Calculated properties

compound, symmetry, system, theory, result, measured
rock-salt PbTe, -, -, GGA-PBEsol, directionally averaged linear coefficient of thermal expansion (CTE) at 300 K 18.64 ppm/K; heat-capacity-weighted average of the mode Grüneisen parameters at 300 K 2.075; Cp at 300 K 51.10 J/(mol K); absolute entropy at 298.15 K 109.20 J/(mol K), "linear thermal expansion coefficient = 19.8 10⁻⁶/K (cubic, 300 K), Grüneisen parameter = 2.03 (rocksalt, temperature-independent value, diffraction), heat capacity = 50.7 J/(mol K) (NaCl type, 300 K), standard entropy = 110 J/(mol K) (298 K)"
Sr6SnPbO2, Fm-3m, -, PET-OMAD-S (machine-learned potential), directionally averaged linear coefficient of thermal expansion (CTE) at 300 K 17.98 ppm/K; heat-capacity-weighted average of the mode Grüneisen parameters at 300 K 1.645; Cp at 300 K 244.3 J/(mol K); absolute entropy at 298.15 K 403.7 J/(mol K), -
Zr2HgN, P63/mmc, -, "PBEsol, quasi-harmonic to first order, at constant pressure", Cp at 300 K (PBEsol) 89.2 J/(mol K), -
CaCd, R-3m, -, PET-OMAD-S (machine-learned potential), directionally averaged linear coefficient of thermal expansion (CTE) at 300 K 20.06 ppm/K; heat-capacity-weighted average of the mode Grüneisen parameters at 300 K 1.444; Cp at 300 K 49.80 J/(mol K); absolute entropy at 298.15 K 88.92 J/(mol K), -
CoS2, Pa-3, "double counting: fixed, kelvin: 300", "PBEsol+DMFT at 300 K with a fixed double counting, paramagnetic", DMFT bandgap Eg in the PM phase 0.0 eV; m*/m_DFT from DMFT 3.6; DMFT electronic specific heat coefficient per formula unit 22.9 mJ/(mol K²); largest long-lived local moment along one axis in paramagnetic DMFT 0.7 Bohr magnetons; largest instantaneous local magnetic moment along one axis from DMFT 1.52 Bohr magnetons, "band gap = 0 eV (a metal, no gap), Sommerfeld coefficient = 21 mJ/(mol K²) (pyrite, single crystal)"
AcNiO3, Pm-3m, -, PBEsol+DMFT at 600 K, relative DMFT spectral weight of the magnetic ions at the poorer gap edge (taken as 0 for no gap or a gap set by a wide band) 0.0 %; electronic heat capacity coefficient by DMFT 8.0 mJ/(mol K²), -
Ba2CuO2Cl, R-3m, -, GGA-PBEsol, lowest Γ-point phonon frequency excluding acoustic modes (imaginary reported as negative) 45.62 cm^-1; directionally averaged linear coefficient of thermal expansion (CTE) at 300 K 11.84 ppm/K; heat-capacity-weighted average of the mode Grüneisen parameters at 300 K 1.114; Cp at 300 K 135.60 J/(mol K); absolute entropy at 298.15 K 206.10 J/(mol K), -
SrCaPd4P4, Cmmm, -, PET-OMAD-S (machine-learned potential), directionally averaged linear coefficient of thermal expansion (CTE) at 300 K 15.11 ppm/K; heat-capacity-weighted average of the mode Grüneisen parameters at 300 K 2.275; Cp at 300 K 238.2 J/(mol K); absolute entropy at 298.15 K 323.4 J/(mol K), -
MgIr2Ga, Fm-3m, -, "a learned potential, quasi-harmonic to first order, at constant pressure, on a structure that the potential relaxed and DFT didn't", heat capacity at constant pressure at 300 K by a learned potential 93.2 J/(mol K), -
NiAs-type PtSn, P63/mmc, -, PET-OMAD-S (machine-learned potential), absolute entropy at 298.15 K 83.16 J/(mol K), -
Zr5Bi3P, P63/mcm, -, "a learned potential, quasi-harmonic to first order, at constant pressure, on a structure that the potential relaxed and DFT didn't", heat capacity at constant pressure at 300 K by a learned potential 216.9 J/(mol K), -
antiperovskite Sc3InC, Pm-3m, -, GGA-PBEsol, lowest Γ-point phonon frequency excluding acoustic modes (imaginary reported as negative) 140.6 cm^-1; directionally averaged linear coefficient of thermal expansion (CTE) at 300 K 7.961 ppm/K; heat-capacity-weighted average of the mode Grüneisen parameters at 300 K 1.271; Cp at 300 K 110.25 J/(mol K); absolute entropy at 298.15 K 131.00 J/(mol K), -
CaGe2, P-3m1, -, PET-OMAD-S (machine-learned potential), absolute entropy at 298.15 K 110.85 J/(mol K), -
TeCl2F2, P-421m, element: Cl, "r2SCAN+D4, harmonic", "high-to-low edge ratio of the lowest-lying vibrational band gap at the r2SCAN level (1 if no gap opens) 1.05; r2SCAN zero-point vibrational energy 36.0 meV atom⁻¹; S_vib(298 K, r2SCAN) 182.5 J/(mol K); Cv (r2SCAN, harmonic, T = 298 K) 113.0 J/(mol K); centroid of the Cl-projected phonon DOS calculated with r2SCAN 174 cm^-1; r2SCAN rms vibrational amplitude of Cl per Cartesian direction at 298 K 0.228 Å", -
Nb3Sb, Pm-3n, -, GGA-PBEsol, lowest Γ-point phonon frequency excluding acoustic modes (imaginary reported as negative) 113.2 cm^-1; directionally averaged linear coefficient of thermal expansion (CTE) at 300 K 6.924 ppm/K; heat-capacity-weighted average of the mode Grüneisen parameters at 300 K 1.771; Cp at 300 K 96.56 J/(mol K); absolute entropy at 298.15 K 126.60 J/(mol K), "Nb0.75Sb0.25 (alloy, Pm-3n): heat capacity = 24.45 J/(mol K) (300 K, heat-pulse calorimetry)"
L10 AuCu, -, 9 GPa, PET-OMAD-S (machine-learned potential), lowest Γ-point phonon frequency excluding acoustic modes (imaginary reported as negative) 168.5 cm^-1; directionally averaged linear coefficient of thermal expansion (CTE) at 300 K 11.99 ppm/K; heat-capacity-weighted average of the mode Grüneisen parameters at 300 K 2.477; Cp at 300 K 49.06 J/(mol K); absolute entropy at 298.15 K 75.08 J/(mol K), "AuCu (phase not stated) at ambient pressure: heat capacity = 11.9 cal/(mol K) (298.15 K); Cu0.5Au0.5 (alloy, Fm-3m) at ambient pressure: standard entropy = 41.36 J/(mol K) (298.15 K, calorimetry 20-298 K); AuCu (ordered, face-centred tetragonal, P4/mmm) at ambient pressure: linear thermal expansion coefficient = 13.3 10⁻⁶/K (293 K)"
KCuCdS2, I-4m2, element: Cu, "a learned potential, harmonic, on a structure that the potential relaxed and DFT didn't", upper edge divided by lower edge of the lowest-frequency gap in the phonon spectrum computed with a machine-learning force field (1 without a gap) 1.12; zero-point vibrational energy (ZPVE) from a machine-learning interatomic potential 26.2 meV atom⁻¹; vibrational entropy at 298 K from a machine-learning potential 202.0 J/(mol K); MLIP-predicted mean copper phonon frequency 72 cm^-1; rms displacement of Cu along one axis at 298 K from a machine-learned potential 0.211 Å, -
MgZnTe2, R3m, -, GGA-PBEsol, lowest Γ-point phonon frequency excluding acoustic modes (imaginary reported as negative) 39.16 cm^-1; directionally averaged linear coefficient of thermal expansion (CTE) at 300 K 6.557 ppm/K; heat-capacity-weighted average of the mode Grüneisen parameters at 300 K 0.642; Cp at 300 K 95.32 J/(mol K); absolute entropy at 298.15 K 159.76 J/(mol K), -
rhombohedral Al4C3, -, 15 GPa, GGA-PBEsol, absolute entropy at 298.15 K 79.10 J/(mol K), "Al4C3 (trigonal, R-3m) at ambient pressure: standard entropy = 89 J/(mol K) (298.15 K)"
KNaAl2Se4, I422, element: Na, "a learned potential, harmonic, on a structure that the potential relaxed and DFT didn't", upper edge divided by lower edge of the lowest-frequency gap in the phonon spectrum computed with a machine-learning force field (1 without a gap) 1.38; zero-point vibrational energy (ZPVE) from a machine-learning interatomic potential 32.5 meV atom⁻¹; vibrational entropy at 298 K from a machine-learning potential 288.0 J/(mol K); MLIP-predicted mean sodium phonon frequency 80 cm^-1; rms displacement of Na along one axis at 298 K from a machine-learned potential 0.330 Å, -
half-Heusler NbIrGe, -, element: Ge, "PBEsol, harmonic", upper bound over lower bound of the lowest phononic bandgap from DFT-PBEsol (taken as 1 without a gap) 1.05; PBEsol zero-point energy 34.1 meV atom⁻¹; harmonic lattice entropy at 298 K from PBEsol phonons 91.2 J/(mol K); normalized first moment of the Ge partial phonon DOS (PBEsol) 189 cm^-1; PBEsol ⟨F⟩ of Ge 162 N/m; Ge RMS thermal displacement per Cartesian direction at 0 K from PBEsol 0.0367 Å, -
wurtzite BP, -, 8 GPa, GGA-PBEsol, absolute entropy at 298.15 K 19.284 J/(mol K), "BP (zincblende, F-43m) at ambient pressure: standard entropy = 26.8 J/(mol K) (298.15 K)"
Zr2TaC2N, P-3m1, -, PET-OMAD-S (machine-learned potential), absolute entropy at 298.15 K 110.46 J/(mol K), -
fluorite-type SrF2, -, -, PET-OMAD-S (machine-learned potential), lowest Γ-point phonon frequency excluding acoustic modes (imaginary reported as negative) 212.5 cm^-1; directionally averaged linear coefficient of thermal expansion (CTE) at 300 K 18.93 ppm/K; heat-capacity-weighted average of the mode Grüneisen parameters at 300 K 1.763; Cp at 300 K 70.20 J/(mol K); absolute entropy at 298.15 K 82.92 J/(mol K), "linear thermal expansion coefficient = 19 10⁻⁶/K (295 K), Grüneisen parameter = 1.62 (298 K, from thermal expansion, thermal and elastic data), heat capacity = 69.9 J/(mol K) (295 K), standard entropy = 82.1 J/(mol K) (298 K)"